First-principles data

Task: estimate the rVV10 result for a sheet of MgMn2O8 (P-3m1) (2 layers).
Answer: cleavage energy 0.35 J/m2

Task: estimate the r2SCAN + spin-orbit coupling result for conduction electrons in CuAu-ordered CuAlSe2 (#115).
Answer: highest power factor over relaxation time (300 K) 3.2 ×10¹⁰ W/(m K² s), highest power factor over relaxation time (600 K) 13 ×10¹⁰ W/(m K² s) and highest power factor over relaxation time (900 K) 35 ×10¹⁰ W/(m K² s)

Q: What does r²SCAN give for orthorhombic MnCuAs (#62)?
A: The calculated band gap is 0.09 eV.

Task: estimate the r2SCAN+rVV10 result for amorphous Ge15S40Te29Se16 (remark: a learned potential made the glass).
Answer: static dielectric constant 14.9

Q: What does r2SCAN+rVV10 give for the IrO2 (110)–SnS2 monolayer interface?
A: The unrelaxed work of separation is 0.398 J/m², the spacing is 2.235 Å, the work function of the contact is 6.022 eV and the change of vacuum level on adding the sheet is -0.161 eV.

Task: estimate the B3LYP result for tetragonal CsAuBr3 perovskite (I4/mmm) (on the r2SCAN+rVV10 structure).
Answer: calculated least direct gap 1.10 eV
Experimentally, CsAuBr3 (I4/mmm) has a band gap of 1.6 eV (optical measurement).

Q: What does LDA give for a 2D sheet of trigonal HfSnPtS6 (#149) (2 layers)?
A: The surface ionization energy is 6.69 eV.

Q: What does HSE06 + spin-orbit coupling give for conduction electrons in triclinic Mg3Si4O10(OH)2 (#2)?
A: The Seebeck coefficient at 900 K (doping 1e+18 per cm³) is -544 μV/K, the Seebeck coefficient at 900 K (doping 1e+19 per cm³) is -348 μV/K and the Seebeck coefficient at 900 K (doping 1e+20 per cm³) is -165 μV/K.

Task: estimate the r2SCAN+U result for cubic K3Mn4F12 (#229).
Answer: states at the Fermi level 0.15 per eV per atom

Task: estimate the r²SCAN result for orthorhombic Cu4In3Sn (#25).
Answer: formation energy 0.03 eV/atom

Task: estimate the r²SCAN result for orthorhombic SrLaGaGe (#38).
Answer: field gradient Vzz (Sr) -2.63 ×10²¹ V/m², field gradient's asymmetry (Sr) 0.62, quadrupole coupling size (Sr) 19.4 MHz, highest NQR line (Sr) 3.13 MHz, field gradient Vzz (La) 4.21 ×10²¹ V/m² and field gradient's asymmetry (La) 0.30

Q: What does r²SCAN give for C49 ZrSi2?
A: The plasma energy is 3.7 eV, the root mean square Fermi speed is 0.66 ×10⁶ m/s, the states of both spins at Fermi level is 0.21 per eV per atom, the electron phonon coupling lambda is 0.23, the transport electron phonon coupling is 0.22 and the phonon energy below which half of the transport coupling lies is 31 meV.